First-principles data

According to DFT (r2SCAN), trigonal CHf6N [P-31c, #163] has a formation energy of -0.8 eV/atom.
At the HISS level, In4GaP3Sb2 [R3m] (at 2 GPa) shows a calculated band gap of 0.0 eV.
According to r2SCAN+rVV10, monoclinic CuFeMnTe3 [P21/m, #11] has an elastic constant (C11) of 33.4 GPa, an elastic constant (C12) of 19.4 GPa, an elastic constant (C13) of 15.2 GPa, an elastic constant (C22) of 60.3 GPa, an elastic constant (C23) of 17.5 GPa and an elastic constant (C33) of 57.3 GPa.
At the DFT (r2SCAN) level, Pd4CuInP [P4/mmm] shows an interband ε2 (3 eV) of 10 and an interband ε2 (5 eV) of 6.3.
According to DFT (PBEsol), tetragonal Ba2HfO6Zr [P4/mmm, #123] (-0.8% biaxial strain parallel to (001)) has a volume of 14 Å³/atom.
According to r2SCAN+rVV10, orthorhombic K2[B(OH)3](C2O4) [Pnma, #62] has an energy above hull of 44 meV/atom, a cohesive energy of 5.05 eV/atom and a density of 2.16 g/cm³.
At the r2SCAN+rVV10 level, triclinic AgF12V2 [P-1, #2] shows a bulk over shear modulus of 2.16, a longitudinal sound speed of 3.07 km/s, a transverse sound speed of 1.65 km/s, a mean sound speed of 1.84 km/s, a Debye temperature of 234 K and a minimum lattice thermal conductivity of 0.65 W/(m K).
According to hybrid DFT (HSE06), orthorhombic F7FeMnNa2 [Imma, #74] has a sizes of the largest moments within atomic spheres (Mn) of 4.18 μB and a sizes of the largest moments within atomic spheres (Fe) of 4.10 μB.
According to hybrid DFT (HSE06), fergusonite gadolinium niobate has a calculated least direct gap of 5.38 eV. As measured, it has an optical gap of 4.93 eV (from a fit that allows for excitons, at an unstated temperature, by diffuse reflectance, on a powder).
According to DFT (r2SCAN), Sr2Pd8P [Amm2] has a states at the Fermi level per eV per atom of its element (Sr 4d) of 0.15, a states at the Fermi level per eV per atom of its element (Pd 4d) of 0.41 and a states at the Fermi level per eV per atom of its element (P 3p) of 0.35.
At the rev-vdW-DF2 level, perovskite samarium scandate shows a volume of 13 Å³/atom. In the lab, it shows a volume of 12.70 Å³/atom (diffraction).
At the DFT (r2SCAN) level, a neutral Si-site vacancy in monoclinic AlCoSi [P21/m, #11] (Si-rich limit) (remark: ends as Co on Si's site beside a vacancy of Co) shows a unrelaxed formation energy of 2.65 eV and a change of net moment of 0.0 μB.
At the r2SCAN+rVV10+SOC level, a free-standing 2D crystal of tetragonal RuS (ruthenium monosulfide) [P4/nmm, #129] (N = 2 layers) shows a cleavage energy of 0.5 J/m2.
At the rVV10 level, tetragonal CS2 (carbon disulfide) [P42/mnm, #136] shows a formation energy of 0.1 eV/atom.
At the DFT (r2SCAN) level, cubic Fe3Ge [Pm-3m, #221] shows a magnetic moment of 1.9 μB/atom. Experimentally, Fe3Ge (Pm-3m) has a saturation moment per atom of 1.65 μB (cubic L1_2 (ε1), 0 K).
According to r2SCAN+rVV10, triclinic ZnS2O6·6H2O [P-1, #2] has a mean on site force constant (Zn) of 166 N/m, a mean on site force constant (H) of 276 N/m, a mean on site force constant (S) of 1160 N/m and a mean on site force constant (O) of 477 N/m.